Computed values

At the HSE06 hybrid DFT level, Ruddlesden–Popper Gd$_{2}$O$_{5}$S$_{2}$Ti$_{2}$ shows a theoretical smallest valence-to-conduction band separation at the same k-point of 1.98 eV. Measurements on Gd2O5S2Ti2 (I4/mmm) find a band gap of 1.88 eV (powder, diffuse reflectance edge).

At the r2SCAN+rVV10 level, AgCl$_{6}$PdRb (space group P312) shows an E$_{hull}$ of 90 meV/atom, a cohesive energy of 2.81 eV atom⁻¹ and a mass density of 3.22 g cm⁻³.

According to r2SCAN meta-GGA, BiPt$_{4}$Sn$_{12}$ (space group Im-3) has a real part of the relative permittivity at 633 nm of -9.8 and an ε″(633 nm) of 18.

According to SevenNet-0 (machine-learned potential), CdHfO$_{3}$ (space group R-3) has a frequency of the lowest Γ-point optical mode (negative values denote imaginary frequencies) of 93.20 1/cm.

According to r2SCAN meta-GGA, a (110)-oriented surface of Bi$_{2}$Pt$_{4}$Sb$_{2}$Ti$_{3}$ (space group I-42m) (top layer TiPt$_{2}$Sb$_{2}$, then Pt, from the bulk band edges) has a surface electron affinity χ of 3.95 eV.

According to r2SCAN, against HSE06's band edges, Sn on the Mg site in AsMgPSn (space group I2$_{1}$2$_{1}$2$_{1}$) has a deepest defect level measured from the nearest band edge of 0.66 eV.

At the r2SCAN+U+rVV10 level, I$_{5}$KMnSn (space group C2/c) shows a minimum manganese–iodine bond distance d$_{min}$ of 2.71 angstrom, a minimum tin–iodine bond distance d$_{min}$ of 3.07 angstrom and a minimum potassium–iodine bond distance d$_{min}$ of 3.48 angstrom.

According to r2SCAN+rVV10, C16H11F3O (space group P-1) has a minimum carbon–hydrogen bond distance d$_{min}$ of 1.08 angstrom, a minimum carbon–oxygen bond distance d$_{min}$ of 1.23 angstrom, a minimum carbon–fluorine bond distance d$_{min}$ of 1.33 angstrom and a distance between nearest carbon atoms of 1.35 angstrom.

At the r2SCAN+rVV10 level, KMgCrSe3 (space group P21/m) shows an E$_{hull}$ of 78 meV/atom, a cohesive energy of 3.60 eV atom⁻¹ and a mass density of 3.91 g cm⁻³.

According to DFT (PBEsol), BaSe$_{2}$ (space group C2/c) has a mass density of 5.123 g cm⁻³, an average nearest-neighbour interatomic distance of 2.704 angstrom, an a of 9.565 angstrom, a b lattice parameter of 4.863 angstrom, a c of 9.236 angstrom and a conventional-cell β of 117.0 °. Experiment gives it a density of 4.94 g/cm³ (ThC2 type, X-ray diffraction) and a = 9.82, b = 4.929, c = 9.335 Å (powder, Guinier X-ray diffraction, on the paper's own axes).

According to DFT (PBEsol), fcc Pd has a formation energy per atom of 0.00 eV atom⁻¹.

According to r2SCAN meta-GGA, O$_{8}$SSb$_{2}$Te (space group P-1) has a C$_{44}$ of 24.7 GPa, a C$_{55}$ of 14.4 GPa, a C$_{66}$ of 31.8 GPa, a C$_{14}$ of 6.0 GPa, a C$_{15}$ of -5.1 GPa and a C$_{16}$ of 2.4 GPa.